{"formula": "Al4 Sc1 Ta2", "sg": "I4/mmm, tetragonal", "xc": "phonons alone in r2SCAN, at 300 K", "r2SCAN electron mean free path at 300 K [nm]": 9.9}
{"formula": "C11H10AgN3O3", "sg": "P2/c", "xc": "DFT-r2SCAN", "bandgap (r2SCAN, SOC not included) [eV]": 2.86}
{"formula": "C16H26N2S2", "sg": "P-1", "xc": "r2SCAN+rVV10", "density of states effective mass for electrons [mₑ]": 4.5, "effective DOS Nc (T = 300 K) [cm⁻³]": 2.4e+20, "energy separation between the two lowest conduction bands [eV]": 0.86, "effective mass of holes [mₑ]": 6.4, "hole density-of-states effective mass [mₑ]": 5.3, "effective density of states in the valence band at 300 K [cm⁻³]": 3.1e+20}
{"formula": "La1 N2 O1 Ta1", "sg": "Fmmm, orthorhombic", "case": "n-type carriers", "xc": "HSE06 + SOC", "thermoelectric power at 900 K and a carrier density of 1e+18 cm⁻³ [uV/K]": -662, "thermoelectric power at 900 K and a carrier density of 1e+19 cm⁻³ [uV/K]": -464, "thermoelectric power at 900 K and a carrier density of 1e+20 cm⁻³ [uV/K]": -270, "thermoelectric power at 900 K and a carrier density of 1e+21 cm⁻³ [uV/K]": -105}
{"formula": "Au1 La2 Pd3 Si4", "sg": "P-4m2, tetragonal", "xc": "DFT-r2SCAN", "principal component of the electric field gradient at the lanthanum site [×10²¹ V/m²]": 3.14, "La quadrupolar asymmetry parameter ηQ": 0.29, "magnitude of CQ(La) [MHz]": 15.6, "highest La NQR frequency [MHz]": 3.32}
{"formula": "O6 Pt1 Sr3 Zn1", "sg": "R-3c, rhombohedral", "case": "Pt on the Zn site (Pt_{Zn})", "xc": "r2SCAN with HSE06 band edges", "emission linewidth at 300 K for hole capture by the -1 charge state [eV]": 0.72}
{"formula": "In3 Se8 Y3 Zr1", "sg": "R-3m, rhombohedral", "xc": "HSE06 + SOC", "σa/τ (undoped, 300 K) [×10¹⁸ per Ω m s]": 0.00014, "σa/τ (undoped, 600 K) [×10¹⁸ per Ω m s]": 0.037, "σa/τ (undoped, 900 K) [×10¹⁸ per Ω m s]": 0.29, "intrinsic σ/τ along c at 300 K [×10¹⁸ per Ω m s]": 0.00024, "intrinsic σ/τ along c at 600 K [×10¹⁸ per Ω m s]": 0.064, "intrinsic σ/τ along c at 900 K [×10¹⁸ per Ω m s]": 0.51}
{"formula": "Mg1 O12 Pu3 Rb4", "sg": "Im-3m, cubic", "xc": "DFT-r2SCAN", "nearest-neighbour bond length d(Pu–O) [angstrom]": 1.95, "nearest-neighbour bond length d(Mg–O) [angstrom]": 2.28, "nearest-neighbour bond length d(Rb–O) [angstrom]": 3.00}
{"formula": "Ag3 As1 S4", "sg": "Pmn21, orthorhombic", "case": "biaxially strained by +1% in the (100) plane", "xc": "DFT-PBEsol", "remark": "doubtful: the gap is so narrow that the bands may be inverted", "electron effective mass m* [mₑ]": 0.08}
{"formula": "α-CdP2", "xc": "DFT-HSE06", "computed smallest direct band-gap energy Eg,dir [eV]": 2.43, "computed Eg^SOC [eV]": 2.10, "measured": "CdP2 (P43212): band gap 2.02 eV (single crystal, 293 K)"}
{"formula": "Pt1 V5", "sg": "P-1, triclinic", "xc": "DFT-HSE06", "electronic DOS in a window of about ±0.4 eV centered on the Fermi energy [states/eV per atom]": 0.536}
{"formula": "In1 O18 V7", "sg": "R32, rhombohedral", "xc": "r2SCAN+U", "K0 [GPa]": 39}